Simulation summary

Rh₂CuAl₃ (P-3m1) was studied in hybrid DFT (HSE06), where its calculated band gap equals 0.00 eV. 1T''-VTe2 (C2/m) was studied in hybrid DFT (HSE06), where its calculated band gap equals 0.00 eV. Sc4Bi2SbAs (P2/m) was studied in hybrid DFT (HSE06), where its calculated band gap equals 0.00 eV. Ba₃Au₄In₄ (I-43m) was studied in DFT (r2SCAN), where its calculated band gap equals 0.00 eV. A sheet of Ni3GaTe2 (two layers, turned 180°, Te over Te) was studied in HSE06+D3(BJ), where its calculated band gap equals 0.00 eV. Within HSE06+D3(BJ), Au₄H₄SeS₃ (Cm) is found to have a calculated band gap of 2.64 eV. Within DFT (r2SCAN), LaY₂B₆ (R-3m) is found to have a calculated band gap of 0.00 eV. Within hybrid DFT (HSE06), CaRhAs (P213) is found to have a calculated band gap of 0.00 eV. Ba2SrTcO6 (P21/c) was studied in hybrid DFT (HSE06), where its calculated band gap equals 1.23 eV. Within DFT (LDA), V4WC4N (R-3m) is found to have a calculated band gap of 0.00 eV. Measurements on ZnTe (P63mc) find a band gap of 2.3 eV (nanostructure, micro-photoluminescence of single nanowires at room temperature). Within DFT (r2SCAN), wurtzite zinc telluride (P6₃mc) (uniaxial strain ∥ [11-20]: -1.5%) is found to have a calculated band gap of 1.79 eV. Within hybrid DFT (HSE06), Mg₄TiN₄ (P-1) is found to have a calculated band gap of 2.78 eV. Li5AlO4 (Pmmn) was studied in DFT (r2SCAN), where its calculated band gap equals 5.77 eV. Within M06-SX, Cd₂GeSe₄ (Fmm2) is found to have a calculated band gap of 2.48 eV. Within vdW-DF-cx, Cs₂ThBr₅I (I4mm) (uniaxial strain ∥ [100]: +1.6%) is found to have a calculated band gap of 3.69 eV. Within r²SCAN+rVV10, MnNbTe₂ (Cmce) is found to have a calculated band gap of 0.00 eV.